DFT results

Na$_{2}$PdF$_{4}$ (I4/mmm) by HSE → computed min. direct gap 0.41 eV
Ga$_{2}$Al$_{2}$SbAs$_{3}$ (Fmm2) by r2SCAN+rVV10 → magnetization M 0.0 Bohr magnetons per atom
CdGeS3 (I-42d) by an independent-particle absorption spectrum (r2SCAN, shifted to HSE06's gap) → Δn at 589 nm 0.073, n at 589 nm 2.42, computed absorption onset offset E$_{onset}$ − E$_{g}$ 0.12 eV
YSeH (P-6m2), (11-20) surface, 5.7 Å film by GGA-PBEsol → computed minimum direct energy gap 1.153 eV
wurtz-kesterite Li$_{2}$ZnGeSe$_{4}$ by G₀W₀@r2SCAN → computed difference between the direct and fundamental G0W0 band gaps without excitonic effects 0.09 eV
Mg$_{2}$PdIn (F-43m) by DFT-LDA → magnetization M 0.0 Bohr magnetons per atom
NaYHgS$_{3}$ (P2$_{1}$/m) by HSE → computed min. direct gap 3.56 eV
Pu$_{2}$MgB$_{2}$ (P-3m1) by GGA-PBE → cell volume per atom 16 Å³/atom
Y2SeBr3 (Imm2) by rev-vdW-DF2 (remark: the crystal is unstable) → energy of decomposition with release of solid Br 1.57 eV per Br atom
Sr$_{2}$SnTiO$_{6}$ (I4/m) by LDA (VWN) → computed minimum direct energy gap 3.025 eV
yttrium hexaboride (YB$_{6}$) (Pm-3m), external pressure of 2.5 GPa by GGA-PBEsol (remark: doubtful) → e-ph coupling constant 1.650, electron mean free path at 300 K 2.390 nm; vs measured: YB6 (hexaboride, Pm-3m) at ambient pressure: electron–phonon coupling constant 0.9 (single crystal, tunnelling, tunneling spectroscopy)
YB$_{2}$C$_{2}$ (P4/mbm) by r²SCAN → ΔE$_{f}$ -0.5 eV per atom
Ta2O5 (C2/m) by r2SCAN+rVV10 → cell volume per atom 14 Å³/atom; vs measured: Ta2O5 (Pmmm): volume 12.73 Å³/atom (diffraction)
InSbSe$_{2}$ (R3m) by r²SCAN (remark: without LO-TO splitting) → top zone-centre optical mode 182 cm^-1
BaHgTe$_{2}$ (Pnma) by r2SCAN+rVV10 → theoretical density 6.67 g cm⁻³, energy above the lowest-energy combination of other phases 11 meV atom⁻¹, cohesive energy E$_{c}$ 3.13 eV per atom
PtSeTe, nanosheet by GGA-PBEsol → effective mass of electrons 0.91 mₑ